First-principles data

PrCuSb2 (P4/nmm) | r²SCAN | Pr 5d orbital occupancy per atom 2.3 | E_F-referenced center of mass of the occupied Pr 5d partial DOS -2.59 eV | Cu 3d orbital occupancy per atom 9.8 | E_F-referenced center of mass of the occupied Cu 3d partial DOS -3.11 eV | Sb 5s orbital occupancy per atom 1.6 | E_F-referenced center of mass of the occupied Sb 5s partial DOS -9.52 eV
FeF4 (I41/a) | HSE06 | theoretical smallest direct band-gap energy E_g,dir 3.57 eV | density 3.15 g/cm³ | formation energy ΔE_cp relative to the most competing phases 85 meV atom⁻¹
CsF(100) (Fm-3m)/BaZnO2(01-12) (P3121) interface | r²SCAN+rVV10 | ideal work of separation 0.550 J m⁻² | minimum interfacial distance 2.17 Å | interface dipole barrier -1.83 eV
manganostibite (Mn7SbO8(AsO4)) | r²SCAN+U | atomic volume 12.2 Å^3/atom; vs expt.: volume 11.87 Å³/atom (diffraction)
Cu3AsS3 (C2/c) | r²SCAN | energy above hull (E_hull) 57 meV atom⁻¹ | cohesive energy per atom 3.58 eV atom⁻¹ | density 4.85 g/cm³; vs expt.: Cu3AsS3 (I-43m): density 4.5 g/cm³ (approximate)
LaGe2 (Cmmm) | r²SCAN | density of states at the Fermi level 0.53 per eV per atom
NiPt2Sn8 (P-1) | r²SCAN | Ni 3d orbital occupancy per atom 8.9 | E_F-referenced center of mass of the occupied Ni 3d partial DOS -2.33 eV | Pt 5d orbital occupancy per atom 9.0 | E_F-referenced center of mass of the occupied Pt 5d partial DOS -3.78 eV | Sn 5s orbital occupancy per atom 1.6 | E_F-referenced center of mass of the occupied Sn 5s partial DOS -7.04 eV
ZnNiAlO4 (C2/c) | r²SCAN+U | V_zz at the Zn nucleus -0.44 ×10²¹ V/m² | EFG asymmetry parameter η at the Zn site 0.21 | absolute value of the nuclear quadrupole coupling constant of zinc 1.28 MHz | highest-frequency Zn NQR line 0.382 MHz | V_zz at the Ni nucleus -6.06 ×10²¹ V/m² | EFG asymmetry parameter η at the Ni site 0.09
Cu5Sc5O13 (P1) | PBEsol+U (remark: signs depend on the cell's orientation) | piezoelectric matrix element d31 (strain-charge form) -1.8 pC/N | piezoelectric matrix element d32 (strain-charge form) 1.2 pC/N | piezoelectric matrix element d33 (strain-charge form) 6.0 pC/N | piezoelectric matrix element d34 (strain-charge form) -12.9 pC/N | piezoelectric matrix element d35 (strain-charge form) 8.4 pC/N | piezoelectric matrix element d36 (strain-charge form) 2.5 pC/N
La5FeAg2 (Pbam) | r²SCAN | density of states at the Fermi level 0.82 per eV per atom
N2SeS2O2 (C2/c), at 2 GPa | SCAN+rVV10 | theoretical E_g (direct) 1.450 eV
ordered Cs0.5Rb0.5InI4 (R-3) | r²SCAN+rVV10 | atomic volume 47.8 Å^3/atom
SrPd3Ga9 (C2/m) | r²SCAN | unscreened plasma frequency 4.39 eV | rms band velocity at the Fermi level 6.77 ×10⁵ m/s | ρ_0 × λ 18.6 ×10⁻¹⁶ Ω m² | minimum plasma frequency 4.14 eV | maximum Drude plasma frequency 4.53 eV | electrical resistivity times electron mean free path (ρ·λ) for transport along the best axis 17.8 ×10⁻¹⁶ Ω m²
chalcopyrite AgGaSe2, p-type transport | HSE06 + spin-orbit coupling | (PF/τ)_max (300 K, abs(S) ≥ 100 μV/K) 6.1 ×10¹⁰ W/(m K² s)
Sb10Se3 (R-3m) | r²SCAN | mean absorption cross section per unit volume of a small sphere in water at wavelengths from 400 to 700 nm 8.1 μm² per μm³
Rb4Sc3UTe8 (R-3m) | r²SCAN+rVV10 | hole effective density of states (Nv) at room temperature 6.4e+19 per cm³ | energy separation to the next valence band of the same spin 0.02 eV | energy distance to the opposite-spin VBM 1.14 eV